Calculated properties

1. MoVTe4 [P-6m2]: DFT-r2SCAN largest single-site spin moment (m_max) 1.217 Bohr magnetons
2. MoFePt2 [I4/mmm]: DFT-r2SCAN unscreened Drude plasma energy 3.99 eV, αs (opaque sample) 39 %, visible light transmittance of a 10 nm film 13 %, energy width ΔE of the hyperbolic window 0.00 eV, mean imaginary dielectric constant ε₂ due to interband transitions at wavelengths of 800 to 2500 nm 45
3. TlAuI3 [C2/m]: r²SCAN+rVV10 electron density-of-states effective mass 1.5 m_e, electron effective density of states (Nc) at room temperature 4.6e+19 cm⁻³, energy of the next conduction band above the lowest one 2.43 eV, effective hole mass 0.67 m_e, hole DOS mass mdh 1.6 m_e, effective valence band density of states (300 K) 5e+19 cm⁻³
4. K3Tb(PO4)2 [P2_1/m]: DFT-r2SCAN rms vibrational amplitude of K in the a direction at 298 K 0.110 Å, √⟨u_b²⟩ of K at 298 K 0.123 Å, root mean square atomic displacement (K, ∥ c, 298 K) 0.107 Å, rms vibrational amplitude of Tb in the a direction at 298 K 0.078 Å, √⟨u_b²⟩ of Tb at 298 K 0.080 Å, root mean square atomic displacement (Tb, ∥ c, 298 K) 0.074 Å
5. GaCrTe3 [P21/m]: r²SCAN+rVV10 zz component of the Ga electric-field-gradient tensor in its principal axis system 6.25 ×10²¹ V/m², Ga quadrupolar asymmetry parameter ηQ 0.69, absolute value of the nuclear quadrupole coupling constant of gallium 25.9 MHz, highest zero-field quadrupole resonance frequency of the Ga nuclei 13.9 MHz, zz component of the Cr electric-field-gradient tensor in its principal axis system 2.75 ×10²¹ V/m², Cr quadrupolar asymmetry parameter ηQ 0.40
6. LiCa2AtO6 [R-3]: DFT-r2SCAN calculated band gap 2.05 eV
7. LaMoO3 [Pnma], temperature: 300: Boltzmann equation in r²SCAN+U (remark: without scattering by spins) isotropically averaged lattice contribution to the thermal conductivity at room temperature (DFT+U, r2SCAN functional) 5.23 W/(m·K), lattice thermal conductivity along the least conductive direction at room temperature (BTE, r2SCAN+U) 5.02 W/(m·K), lattice thermal conductivity anisotropy κ_max/κ_min at room temperature (r2SCAN+U, BTE) 1.07
8. Hf2TiTaN [P4/mmm]: DFT-r2SCAN zz component of the N electric-field-gradient tensor in its principal axis system -1.09 ×10²¹ V/m², N quadrupolar asymmetry parameter ηQ 0.00, absolute value of the nuclear quadrupole coupling constant of nitrogen 0.540 MHz, highest zero-field quadrupole resonance frequency of the N nuclei 0.405 MHz
9. GaAl2BAs4 [Amm2], in the GaAl2BP4 lattice: DFT-r2SCAN mean nearest-neighbour distance 2.196 Å, d_avg (As site to first-shell neighbours) 2.244 Å
10. Hf2CrSi2 [C2/m], NM calculation: MS1 density of states within about 0.4 eV of the Fermi energy 0.613 states/eV per atom
11. La2SiO5(010) with an InN(10-10) overlayer: r²SCAN+rVV10 W_sep 0.91 J/m2, shortest interfacial contact distance 2.22 Å, interface dipole Δ 1.13 eV
12. C8H6CrO4 [P-1]: r²SCAN+rVV10 E_hull 424 meV atom⁻¹, atomisation energy per atom 5.13 eV/atom, density ρ 1.75 g cm⁻³
13. CuGa(S1−xSex)2 (x = 0.75) [I-42d], substitutionally disordered alloy: DFT-HSE06 calculated band gap 1.52 eV; vs observed: undoped CuGaS0.5Se1.5 (alloy, I-42d): band gap 1.87 eV (experimental value quoted from Samanta)
14. Sc3AsS2Se4 [Cm], +2.25% [010] uniaxial strain, lateral dimensions fixed: rVV10 (remark: without LO-TO splitting) maximum zone-center phonon frequency (no LO-TO splitting) 300 cm⁻¹
15. CsCuCl3 [C2/c]: r²SCAN with spin–orbit coupling orbital moment per Cu atom for M ∥ [0.79 0 1] 0.023 Bohr magnetons, orbital moment μL of Cu for b-axis magnetisation 0.039 Bohr magnetons
16. Li2Hg2PSb [R3m], in the Li2Cd2PSb lattice: DFT-r2SCAN (remark: without LO-TO splitting) maximum zone-center phonon frequency (no LO-TO splitting) 299 cm⁻¹
17. Pb7Si3C4 [R3m]: DFT-PBEsol volume 21.6 Å³/atom
18. La3Fe2Si4 [C2/m]: DFT-r2SCAN occupation n_5d per La atom 2.3, occupied La 5d band centre relative to EF -2.38 eV, occupation n_4f per La atom 0.2, occupied La 4f band centre relative to EF -1.71 eV, occupation n_3d per Fe atom 6.7, occupied Fe 3d band centre relative to EF -2.47 eV
19. Mg3CdTe4 [P-4m2], fluorine atom occupying a tellurium lattice site (F_Te), at (x, y, z) = (0, 0.5, 0.63), Wyckoff 2g: r²SCAN+rVV10 with HSE06 band edges ε(-1/+1) − Ev 1.66 eV, Ec − ε(-1/+1) 1.11 eV
20. InB5O8(OH)2 [C2]: DFT-r2SCAN frequency of the strongest IR mode 2085 cm⁻¹, integrated IR intensity (strongest peak) 4345 km/mol, sum of infrared (IR) band intensities 25478 km/mol, maximum polar-mode LO frequency ωLO 2245 cm⁻¹
21. Pd3PtGe [C2/m]: DFT-r2SCAN Fermi-level density of states 0.46 per eV per atom
22. Sr7PtGa16Te16Se16 [P2], (001) surface: DFT-r2SCAN E_surf 0.38 J/m2
23. DyAl [Pbcm]: DFT-r2SCAN mean Bader basin volume V_Bader of Dy 19.9 Å³, mean Bader basin volume V_Bader of Al 26.4 Å³
24. RuCuTi2 [Fm-3m]: DFT-r2SCAN bulk elastic modulus 185 GPa
25. Ba5Co5O14 [P-3m1]: mBEEF (remark: doubtful: it includes the strain energy of another functional's geometry) formation energy per atom -2.11 eV/atom
26. ZrSe5 [Cmcm]: r²SCAN+rVV10 Fermi-level density of states 0.009 per eV per atom
27. TaNbIr2Ge2 [Pm]: r²SCAN with spin–orbit coupling r2SCAN Eg w/ SOC 0.90 eV
28. CaLaN [P4/nmm]: r²SCAN+rVV10 energy width ΔE of the hyperbolic window 0.00 eV, mean imaginary dielectric constant ε₂ due to interband transitions at wavelengths of 800 to 2500 nm 9.5
29. BaAgP [I41md]: DFT-PBEsol formation energy per atom -0.75 eV/atom
30. Ba2Pd2Zn [C2/c]: DFT-r2SCAN Fermi-level density of states 0.61 per eV per atom
31. TiP-type HfP: PBEsol with spin–orbit coupling unscreened plasma energy ħω_pl 2.9 eV, RMS Fermi speed 0.50 ×10⁶ m/s, sum of the spin-up and spin-down DOS at the Fermi energy 0.23 per eV per atom, electron-phonon coupling strength 0.19, transport electron-phonon coupling constant 0.21, phonon energy at which the cumulative transport electron-phonon coupling reaches half its total 15 meV
32. NaVOF4 [P2_1/c]: r²SCAN shifted to the HSE06 gap principal refractive index at 589 nm (axis inclined 19° to c) 1.60, index of refraction at 589 nm along a principal axis tilted 30° from a 1.68, refractive index for 589 nm light polarised parallel to the b-axis 1.70